Calculated properties

At the r2SCAN+rVV10 level, TlRuCl6 (thallium ruthenium chloride) (space group R-3m) shows a separation of the two highest valence bands in the VBM spin channel of 0.09 eV.

According to HSE06, Ca3LuTi4O12 (calcium lutetium titanium oxide) (space group Pm) has a calculated spin-resolved band gap (one channel) of 4.59 eV.

At the r2SCAN level, scandium monoboride (space group P-6m2) shows a ρ of 3.40 g/cm³, an E_compound − E_competing phases of 11 meV atom⁻¹, a cohesive energy per atom of 5.78 eV atom⁻¹ and an electronic density of states at the Fermi level N(EF) of 0.38 per eV per atom.

At the r2SCAN+rVV10 level, Rb8H3Cl4F (space group R-3m) shows a convex hull distance ΔE_hull of 21 meV atom⁻¹, a cohesive energy per atom of 2.83 eV atom⁻¹ and a ρ of 2.94 g/cm³.

At the r2SCAN level, LiGaMo2O8 (lithium gallium molybdenum oxide) (space group P-1) shows a calculated E_gap of 3.95 eV.

According to r2SCAN with HSE06 band edges, a native Ba interstitial (Ba_i) in Ba4TiN4 (barium titanium nitride) (space group P-1) (remark: further charges may be stable) has a 0–0 transition energy for hole capture starting from charge state +1 of 0.99 eV, a lattice reorganization energy λ (h⁺ capture, initial q = +1) of 0.40 eV, an average phonon energy for hole capture in charge state +1 of 33 meV, a S (Huang–Rhys, lower bound) for h⁺ capture at q = +1 of 12.2 and a luminescence band maximum for radiative capture of a hole by the defect with charge +1 of 0.59 eV.

According to r2SCAN+SOC, Ti3Sn (space group Pm-3m) (-0.8% biaxial strain in the (001) plane) (remark: doubtful) has a Fermi velocity averaged over the Fermi surface of 1.868 10⁵ m/s.

According to r2SCAN+SOC, Ba3Ag2Sn2 (space group C2/m) (remark: doubtful: it includes the strain energy of another functional's geometry) has a formation energy of -0.56 eV atom⁻¹.

According to r2SCAN, amorphous Fe0.64Zr0.17Si0.19 alloy (remark: a learned potential made the glass) has a mass density of 6.86 g/cm³.

At the r2SCAN level, BaCu2EuF2S2 (space group P4mm) shows a minimum Cu–S interatomic distance of 2.40 Å, a minimum Eu–F interatomic distance of 2.47 Å and a minimum Ba–F interatomic distance of 2.61 Å.

According to HSE06+SOC, an InAs0.9375P0.0625/InP heterostructure on InP(001) has a conduction-band offset (InP minus InAs0.9375P0.0625) of 0.438 eV, a valence-band offset (InAs0.9375P0.0625 minus InP) of 0.558 eV, a calculated bandgap of InAs0.9375P0.0625 of 0.388 eV and a calculated bandgap of InP of 1.38 eV.

According to HSE06+SOC, KTiPSe5 (space group C2/m) has a σ/τ at zero doping and T = 900 K of 0.00042 ×10¹⁸ per Ω m s.

According to r2SCAN, monoclinic yttrium oxide has a hole polaron binding energy (Fröhlich model) of 317 meV and an electron polaron binding energy (Fröhlich model) of 210 meV.

At the WC level, the V-Ag-Ni compound V6AgNi (space group Pm-3) shows a mean density of states in a window of roughly ±0.2 eV centred on EF of 1.563 states/eV per atom.

According to r2SCAN+rVV10, LaAl3Te6 (lanthanum aluminum telluride) (space group P2/c) has a net magnetic moment μ of 0.00 μB per atom.

According to r2SCAN with HSE06 band edges, a Ga-site vacancy (V_Ga) in AgMg2GaS4 (silver magnesium gallium sulfide) (space group I-42m) (defect formation energy minimized over growth conditions) (remark: further charges may be stable) has a defect formation enthalpy with the Fermi energy at midgap of 2.90 eV.

According to r2SCAN, LaMg6Ag4 (space group P-6m2) has an unscreened free-electron (Drude) plasma energy of 4.69 eV, a minimum unscreened plasma energy over polarizations of 4.04 eV, a lowest-energy plasmon of 9.71 eV, a localized surface plasmon resonance quality factor −ε1/ε2 at 633 nm of 1.2, a percentage of solar radiation absorbed by an opaque slab of 27 % and a visible transmittance T_vis at a film thickness of 10 nm of 38 %.

At the HSE06 without dispersion (on r2SCAN+rVV10's structures) level, O8SSc2Se2Zr4 (space group P-3m1) (scheme: MBD-FI, parts: layers) shows an exfoliation energy per unit area from dispersion-uncorrected HSE06 of -1.7 meV/Å^2.

At the r2SCAN+rVV10 level, a cubic LaMg(110)/fcc Cu(111) junction, coincidence cell 3 shows a separation work of 2.58 J/m^2, a shortest nearest-neighbor distance across the interface of 2.53 Å and a contact potential difference (CPD) of -1.58 eV.

According to r2SCAN+rVV10, CaLaBiO (calcium lanthanum bismuth oxide) (space group P4/nmm) has a La 5d orbital occupancy per atom of 1.6, a La 5d-band center vs. EF (occupied states) of -3.11 eV, a La 4f orbital occupancy per atom of 0.2, a La 4f-band center vs. EF (occupied states) of -2.80 eV, a Bi 6s orbital occupancy per atom of 1.7 and a Bi 6s-band center vs. EF (occupied states) of -9.83 eV.

At the r2SCAN level, the Pd-Au-In compound Pd4AuIn3 (space group P4/mmm) shows a density of states at the Fermi level with spin-orbit coupling of 0.35 per eV per atom.

According to r2SCAN, the Sr-Cu-Au compound Sr2CuAu (space group P2_1/m) has an elastic constant C11 of 54.0 GPa, an elastic constant C12 of 26.1 GPa, an elastic constant C13 of 22.3 GPa, an elastic constant C22 of 64.5 GPa, an elastic constant C23 of 26.2 GPa and an elastic constant C33 of 58.2 GPa.

At the r2SCAN+rVV10 shifted to the HSE06 gap level, BrIZr (space group P2_1/m) shows a calculated excess of the optical onset over the energy gap of 0.14 eV, an α_dir(589 nm) of 13 per μm and an ideal solar conversion efficiency of a 0.5 micron thick PV cell without phonon-assisted absorption of 17.6 %.

At the PBEsol level, NaAlSe2 (sodium aluminum selenide) (space group C2) (+2.4% uniaxial deformation along [010]) (remark: without LO-TO splitting) shows a highest Γ-point phonon frequency of 436 1/cm.

At the r2SCAN+rVV10 level, BaCuCl3 (barium copper chloride) (space group P2_1/c) shows a ρ of 4.00 g/cm³, an E_compound − E_competing phases of 28 meV atom⁻¹ and a cohesive energy per atom of 4.10 eV atom⁻¹.

At the DD-RSH-CAM with spin-orbit coupling level, monoclinic gallium(III) sulfide (space group Cc) shows a calculated DD-RSH-CAM minimum direct gap minus fundamental gap of 0.00 eV.

According to PET-OMat-S (machine-learned potential), the Ag-Sn-Bi compound AgSnBi (space group P-43m) has a formation energy of 0.06 eV atom⁻¹.

According to r2SCAN, the Sr-Pd-Al compound Sr2Pd2Al (space group Immm) has an atomic volume of 24.7 Å^3/atom. In the lab, Sr2Pd2Al (Fdd2) shows a volume of 24.52 Å³/atom (293 K, diffraction).

According to r2SCAN, Cd2ClF4H4N (space group Pmmn) has a ρ of 4.24 g/cm³, an E_compound − E_competing phases of 21 meV atom⁻¹ and a cohesive energy per atom of 3.32 eV atom⁻¹.

At the r2SCAN+rVV10 level, C2H8Br2N2Zn (space group Ima2) shows a C 2p orbital occupancy per atom of 2.9, a centroid of the occupied C 2p PDOS (E_VBM = 0) of -5.09 eV, a Br 4p orbital occupancy per atom of 5.7 and a centroid of the occupied Br 4p PDOS (E_VBM = 0) of -1.05 eV.

According to r2SCAN+rVV10, CsCl-type thorium monoantimonide has a bulk modulus B0 of 85 GPa. Experiment gives it a bulk modulus of 99 GPa (8-coordinate, high-pressure phase).

According to r2SCAN, an O-site vacancy complexed with an O-site vacancy (V_O–V_O) in rutile tin dioxide (remark: v_O–v_O(+4) may not be converged) has a (+4/+2) CTL above the VBM of 0.19 eV.